## MgAs2 (magnesium arsenide) (#98)
r2SCAN+rVV10 results
calculated band gap: 1.14 eV

## Mg4Be6O(PO4)6 (#195)
a hybrid's calculation of manganese's light (HSE06 ΔSCF on r2SCAN+U's structure, scaled to measurement) results
energy of Mn²⁺'s emission: 2.45 eV

## Mg3Ir2Si3 (magnesium iridium silicide) (#62)
r2SCAN results
nearest neighbours (Ir–Si): 2.33 Å
nearest neighbours (Mg–Si): 2.71 Å

## C2/m Ni3Sn4(100) on Fm-3m Co2FeSi(100), fit 3
r2SCAN+rVV10 results
work of separation: 3.68 J/m²
shortest distance across: 2.36 Å
contact potential: -0.0169 eV